DFT results

With r²SCAN, we obtain for Sr2RhSn8 in No. 123 an energy above hull of 81 meV/atom, a cohesive energy of 3.55 eV/atom, a states at Fermi level of 0.24 per eV per atom, an unenhanced Sommerfeld coefficient of 6.2 mJ/(mol K²), a density of 7.05 g/cm³ and a formation energy with spin-orbit coupling of -0.358 eV/atom.
Calculations on Sc2Rh3Si5 in No. 72 with r²SCAN yield an energy above hull of 20 meV/atom, a cohesive energy of 5.68 eV/atom, a states at Fermi level of 0.37 per eV per atom, an unenhanced Sommerfeld coefficient of 8.7 mJ/(mol K²) and a density of 5.80 g/cm³.
With r²SCAN, we obtain for Nb2RhPt9 in No. 123 an energy above hull of 65 meV/atom, a cohesive energy of 6.26 eV/atom, a states at Fermi level of 0.62 per eV per atom, an unenhanced Sommerfeld coefficient of 17.6 mJ/(mol K²), a density of 18.33 g/cm³ and a formation energy with spin-orbit coupling of -0.454 eV/atom.
Calculations on Nb6FeAs2 in No. 189 with r²SCAN yield an energy above hull of 65 meV/atom, a cohesive energy of 5.83 eV/atom, a states at Fermi level of 0.67 per eV per atom, an unenhanced Sommerfeld coefficient of 14.22 mJ/(mol K²) and a density of 8.50 g/cm³.
Calculations on Rh4Co5Ni in No. 187 with PBEsol+DMFT yield an electronic heat capacity coefficient γ of 135.4 mJ/(mol K²).
Calculations on Sr6Pt2In in No. 71 with r²SCAN yield an energy above hull of 51 meV/atom, a cohesive energy of 3.31 eV/atom, a states at Fermi level of 0.59 per eV per atom, an unenhanced Sommerfeld coefficient of 12.51 mJ/(mol K²), a density of 5.49 g/cm³ and a formation energy with spin-orbit coupling of -0.561 eV/atom.
Calculations on Eu3MnAlS7 in No. 173 with r²SCAN yield an energy above hull of 12 meV/atom, a cohesive energy of 4.58 eV/atom, a states at Fermi level of 1.00 per eV per atom, an unenhanced Sommerfeld coefficient of 28.3 mJ/(mol K²) and a density of 4.68 g/cm³.
Calculations on Ti3ZnAl2 in No. 123 with r²SCAN yield an energy above hull of 0.0 meV/atom, a cohesive energy of 4.17 eV/atom, a states at Fermi level of 0.49 per eV per atom, an unenhanced Sommerfeld coefficient of 6.90 mJ/(mol K²) and a density of 4.58 g/cm³.
With r²SCAN, we obtain for polar orthorhombic zirconium(IV) oxide (ZrO2) a volume at 300 K of 11.51 Å³/atom, a density at 300 K of 5.92 g/cm³, a static bulk modulus of 206 GPa, a bulk modulus at 0 K of 199 GPa, a bulk modulus at 300 K of 194 GPa and a heat capacity at constant pressure at 300 K of 57.3 J/(mol K). In the lab, it shows a volume of 11.28 Å³/atom (diffraction). In the lab, ZrO2 (baddeleyite, P21/c) shows a density of 5.7 g/cm³ (specific gravity). In the lab, ZrO2 (phase not stated) shows a bulk modulus of 212 GPa and a heat capacity of 55.8 J/(mol K) (298 K).
With r2SCAN+rVV10, we obtain for amorphous Si74N17H9 at 2.413 g/cm³ (remark: a learned potential made the glass) a vibrational entropy at 300 K of 1.97 k_B per atom and a zero-point energy of 85.8 meV/atom.
With r²SCAN, we obtain for Pd2AgB in R-3m an energy above hull of 60 meV/atom, a cohesive energy of 4.46 eV/atom, a states at Fermi level of 0.22 per eV per atom, an unenhanced Sommerfeld coefficient of 2.12 mJ/(mol K²) and a density of 9.79 g/cm³.
Calculations on Ni3P2 in No. 12 with r²SCAN yield an energy above hull of 73 meV/atom, a cohesive energy of 4.59 eV/atom, a states at Fermi level of 0.44 per eV per atom, an unenhanced Sommerfeld coefficient of 5.20 mJ/(mol K²) and a density of 6.76 g/cm³.
With r²SCAN, we obtain for Sc3FeSi3 in No. 62 an energy above hull of 17 meV/atom, a cohesive energy of 5.14 eV/atom, a states at Fermi level of 0.40 per eV per atom, an unenhanced Sommerfeld coefficient of 6.51 mJ/(mol K²) and a density of 3.87 g/cm³.
Calculations on Sr2Pt3Ga4Al in No. 115 with r²SCAN yield an energy above hull of 64 meV/atom, a cohesive energy of 4.39 eV/atom, a states at Fermi level of 0.46 per eV per atom, an unenhanced Sommerfeld coefficient of 10.7 mJ/(mol K²), a density of 8.89 g/cm³ and a formation energy with spin-orbit coupling of -0.811 eV/atom.
Calculations on Ta3Nb4V in No. 123 with r²SCAN yield an energy above hull of 44 meV/atom, a cohesive energy of 6.77 eV/atom, a states at Fermi level of 1.29 per eV per atom, an unenhanced Sommerfeld coefficient of 24.24 mJ/(mol K²), a density of 11.37 g/cm³ and a formation energy with spin-orbit coupling of 0.013 eV/atom.
With r²SCAN, we obtain for Pd2PtSn4 in No. 12 an energy above hull of 52 meV/atom, a cohesive energy of 4.27 eV/atom, a states at Fermi level of 0.37 per eV per atom, an unenhanced Sommerfeld coefficient of 6.09 mJ/(mol K²), a density of 9.84 g/cm³ and a formation energy with spin-orbit coupling of -0.410 eV/atom.
With PBEsol+DMFT, we obtain for a (11-20)-oriented RuTlTeO6 surface in No. 149 (10.5 Å thick film) an electronic heat capacity coefficient γ of 16.983 mJ/(mol K²).
With r²SCAN, we obtain for Heusler Co2ZrSn in No. 225 a vibrational entropy (50 K) of 7.6 J/(mol K), a vibrational entropy (100 K) of 36.0 J/(mol K), a vibrational entropy (200 K) of 88.8 J/(mol K), a vibrational entropy (298 K) of 124.8 J/(mol K), a vibrational entropy (600 K) of 192.4 J/(mol K) and a vibrational entropy (1000 K) of 242.8 J/(mol K).
With r2SCAN+rVV10, we obtain for amorphous ZrO2-HfO2-La2O3-TiO2 (molar ratio 31.6:30.5:13:24.9) (remark: a learned potential made the glass) a vibrational entropy at 300 K of 2.44 k_B per atom and a zero-point energy of 65.9 meV/atom.
With r2SCAN+rVV10, we obtain for La6PTe3S2 in No. 12 an energy above hull of 0.0 meV/atom, a cohesive energy of 5.63 eV/atom, a states at Fermi level of 0.38 per eV per atom, an unenhanced Sommerfeld coefficient of 10.7 mJ/(mol K²), a density of 6.11 g/cm³ and a formation energy with spin-orbit coupling of -2.078 eV/atom.
With r2SCAN+U, we obtain for NiPtO4 in Cmmm an energy above hull of 40 meV/atom, a states at Fermi level of 0.05 per eV per atom, an unenhanced Sommerfeld coefficient of 0.78 mJ/(mol K²), a density of 8.43 g/cm³ and a formation energy with spin-orbit coupling of -0.757 eV/atom.
Calculations on rocksaline MgMoN2 (under an applied pressure of 6 GPa) with PBEsol yield an entropy at 298.15 K of 46.96 J/(mol K).
With r²SCAN, we obtain for Ca5MgGa6 in No. 71 an energy above hull of 78 meV/atom, a cohesive energy of 2.87 eV/atom, a states at Fermi level of 0.31 per eV per atom, an unenhanced Sommerfeld coefficient of 8.8 mJ/(mol K²) and a density of 3.84 g/cm³.
With r²SCAN, we obtain for CrCoRh in No. 63 an energy above hull of 163 meV/atom, a cohesive energy of 4.49 eV/atom, a states at Fermi level of 0.84 per eV per atom, an unenhanced Sommerfeld coefficient of 5.94 mJ/(mol K²) and a density of 9.29 g/cm³.
With PET-OMat, harmonic, at constant volume, on a structure that the potential relaxed and DFT didn't, we obtain for FeGaB in P-6m2 a harmonic heat capacity at 298 K by a learned potential of 59.1 J/(mol K).
Calculations on Ta8Pt in No. 139 with r²SCAN yield an energy above hull of 14 meV/atom, a cohesive energy of 7.92 eV/atom, a states at Fermi level of 0.65 per eV per atom, an unenhanced Sommerfeld coefficient of 13.86 mJ/(mol K²), a density of 17.22 g/cm³ and a formation energy with spin-orbit coupling of -0.218 eV/atom.
Calculations on amorphous SnO2-In2O3-Ga2O3 (26.1 mol% In2O3 and 18.8 mol% Ga2O3, balance SnO2) with r2SCAN+rVV10 (remark: a learned potential made the glass) yield a vibrational entropy at 300 K of 2.45 k_B per atom and a zero-point energy of 66.6 meV/atom.
Calculations on TaRh2Zn in I4/mmm with r²SCAN yield an energy above hull of 48 meV/atom, a cohesive energy of 5.68 eV/atom, a states at Fermi level of 0.68 per eV per atom, an unenhanced Sommerfeld coefficient of 6.44 mJ/(mol K²), a density of 12.87 g/cm³ and a formation energy with spin-orbit coupling of -0.610 eV/atom.
With r²SCAN, we obtain for ScRuB2 in No. 62 an energy above hull of 22 meV/atom, a cohesive energy of 6.44 eV/atom, a states at Fermi level of 0.50 per eV per atom, an unenhanced Sommerfeld coefficient of 4.72 mJ/(mol K²) and a density of 6.22 g/cm³.
Calculations on FeCuSb in No. 160 with r²SCAN yield an energy above hull of 97 meV/atom, a cohesive energy of 3.60 eV/atom, a states at Fermi level of 0.52 per eV per atom, an unenhanced Sommerfeld coefficient of 3.69 mJ/(mol K²), a density of 8.01 g/cm³ and a formation energy with spin-orbit coupling of 0.100 eV/atom.
With r2SCAN, harmonic, at constant volume, we obtain for Si5O(AsO4)6 in R-3 a harmonic heat capacity at 298 K by r2SCAN of 576 J/(mol K).
Calculations on NiIr in No. 12 with r²SCAN yield an energy above hull of 27 meV/atom, a cohesive energy of 5.88 eV/atom, a states at Fermi level of 1.09 per eV per atom, an unenhanced Sommerfeld coefficient of 5.16 mJ/(mol K²), a density of 16.74 g/cm³ and a formation energy with spin-orbit coupling of -0.007 eV/atom.